Computed values

Within r²SCAN, Reuss's bound at 300 K, zircon-type O$_{4}$PSc is found to have a Reuss bulk modulus K$_{R}$ at 300 K (r2SCAN) of 155.5 GPa. Li2Sb (space group P-62c) was studied in r2SCAN meta-GGA, where its formation energy per atom equals -0.67 eV/atom. Within HSE06@PBE, ferroelectric NNaO$_{2}$ is found to have a calculated energy band gap of 4.35 eV. When NNaO2 (Imm2) is measured, the optical gap is 3.14 eV (293 K). Within PET-OMat-S (machine-learned potential), InBN2 (space group P-4m2) is found to have an elastic stiffness coefficient c$_{44}$ of 112.4 GPa, an isotropic Poisson ratio (VRH) of 0.274, a polycrystalline P-wave velocity of 7.355 km/s, a S-wave velocity of the polycrystalline material of 4.104 km/s and a Debye temperature from elastic constants of 627.3 K. NiTi4S8 (space group C2/m) was studied in r2SCAN meta-GGA, where its ρ$_{calc}$ equals 3.67 g/cc, its energy relative to competing phases equals -2 meV atom⁻¹ and its cohesion energy equals 5.04 eV/atom. Within the Wannier-Mott model (on r²SCAN's masses and permittivity), Cu$_{6}$GeS$_{8}$W (space group F$\bar{4}$3m, #216) is found to have an exciton radius in the hydrogenic Wannier-Mott model of 23.0 Å and a Wannier-Mott exciton binding energy of 0.042 eV. C$_{2}$N$_{2}$O$_{2}$Zn (space group C2/m, #12) was studied in r²SCAN+rVV10, where its ρ$_{calc}$ equals 2.97 g/cc, its energy relative to competing phases equals 191 meV atom⁻¹ and its cohesion energy equals 5.25 eV/atom. Within VASP (PBEsol with hybrid band edges), 10^19.36 cm⁻³ Na-doped SnSe from growth at 500 °C and anion share 1 is found to have a common logarithm of the number of holes per cubic centimeter of 19.41, a compensating charge density (log10 of the value in cm⁻³) of 14.41 and a dopant supersaturation of -0.233 eV. Within r2SCAN meta-GGA, Ag$_{2}$Sr$_{3}$Te$_{2}$ (space group R$\bar{3}$m, #166) is found to have a current spin polarisation (positive for majority spin) of 0.0 %, a lowest plasma frequency ω$_{p}$ along any direction of 0.08 eV, a largest principal plasma frequency of 2.65 eV, a ρ$_{0λ}$ of 80.4 10⁻¹⁶ Ω m², a ρ × λ (best axis) of 53.7 10⁻¹⁶ Ω m² and an electron velocity at the Fermi level of 6.20 10⁵ m/s. Within DFT (PBE), RhSn$_{4}$ (space group Fd$\bar{3}$m, #227) is found to have a ρ$_{calc}$ of 7.59 g/cc, an energy relative to competing phases of 71 meV atom⁻¹, a cohesion energy of 3.87 eV/atom and a DOS at the Fermi level of 0.50 per eV per atom. Within r2SCAN meta-GGA, ScZrIn2 (space group P4/mmm) is found to have a ρ$_{calc}$ of 6.88 g/cc, a cohesion energy of 4.12 eV/atom and a DOS at the Fermi level of 0.567 per eV per atom. As$_{2}$BaIr$_{2}$ (space group I4/mmm, #139) was studied in PBEsol with the coupling to phonons, where its Sommerfeld coefficient equals 11.46 mJ/(mol K²). Within r²SCAN+rVV10, B2NdRh3 (space group P6/mmm) is found to have a ρ$_{calc}$ of 9.86 g/cc, an energy relative to competing phases of 3 meV atom⁻¹ and a DOS at the Fermi level of 0.45 per eV per atom. GaSb ((001) biaxial strain, ε = -1.2%) was studied in DFT (PBEsol), where its S-wave velocity of the polycrystalline material equals 2.347 km/s and its Debye temperature from elastic constants equals 255.5 K. Experiment gives unstrained GaSb (F-43m) a transverse speed of sound of 2.52 km/s and a Debye temperature of 266 K. rock-salt CaSe (space group Fm$\bar{3}$m, #225) (at 4 GPa) was studied in PET-OMAD-S (machine-learned potential), where its average volume per atom equals 23.5 Å³ per atom. Within RPBE, α-AlLiO$_{2}$ (-3% [0001] uniaxial strain) is found to have a calculated E$_{g}$ (direct) of 6.684 eV. O$_{4}$TiZn$_{2}$ (space group Imma, #74) was studied in HSE06 hybrid DFT, where its average volume per atom equals 10.8 Å³ per atom. Measurements on O4TiZn2 (P4322) find a volume of 10.81 Å³/atom (diffraction). H$_{2}$Ir$_{3}$Pd$_{3}$Pt$_{4}$ (space group P$\bar{4}$m2, #115) was studied in DFT (PBEsol), where its lowest optical phonon frequency ω$_{opt}$(Γ) equals 35 cm^-1 and its frequency of the highest optical mode at q = 0 neglecting LO–TO splitting equals 1238 cm^-1. Within PBEsol, quasi-harmonic to first order, Ga$_{6}$NiU$_{2}$ (space group Fm$\bar{3}$m, #225) is found to have an average linear thermal expansion coefficient at 300 K (PBEsol) of 11.6 ppm/°C, a PBEsol mean coefficient of linear thermal expansion (CLTE) between 300 and 1000 K of 12.3 ppm/°C, a PBEsol Grüneisen parameter γ at 300 K of 1.63 and a PBEsol temperature derivative of pressure at constant volume at 300 K of 3.84 MPa/K. Within r²SCAN+rVV10, PtTe (space group R3m, #160) is found to have a ρ$_{calc}$ of 12.03 g/cc, an energy relative to competing phases of 90 meV atom⁻¹, a cohesion energy of 4.59 eV/atom and a DOS at the Fermi level of 0.42 per eV per atom. Within PET-OMAD-S (machine-learned potential), AlBa$_{2}$GaH$_{2}$Si$_{2}$ (space group Cm, #8) is found to have a G$_{H}$ of 36.55 GPa, an E$_{VRH}$ of 87.81 GPa, an ω$_{max}$(Γ) of the simulation cell of 1238 cm^-1, a ΔE$_{mix}$ vs. P3m1 BaGaSiH and P3m1 BaAlSiH of 0.408 meV atom⁻¹, an isotropic Poisson ratio (VRH) of 0.201 and a polycrystalline P-wave velocity of 4.701 km/s. Within r2SCAN meta-GGA, AgCuTi (space group P3m1, #156) is found to have an average DOS within approximately ±0.2 eV of the Fermi level of 0.802 states/eV per atom, an avg. Fermi velocity v$_{F}$ of 3.307 10⁵ m/s, a G$_{H}$ of 25.87 GPa, an E$_{VRH}$ of 72.24 GPa, an elastic stiffness coefficient c$_{11}$ of 154.9 GPa and an elastic stiffness coefficient c$_{12}$ of 86.08 GPa. Within PET-OMAD-S (machine-learned potential), Ga$_{2}$Li (space group Fm$\bar{3}$m, #225) is found to have a frequency of the lowest Γ-point optical mode (negative values denote imaginary frequencies) of 105.5 cm^-1. Within MACE-MPA-0 (machine-learned potential), Ti2RuAl (space group P4/mmm) is found to have a frequency of the lowest Γ-point optical mode (negative values denote imaginary frequencies) of 121.8 cm^-1.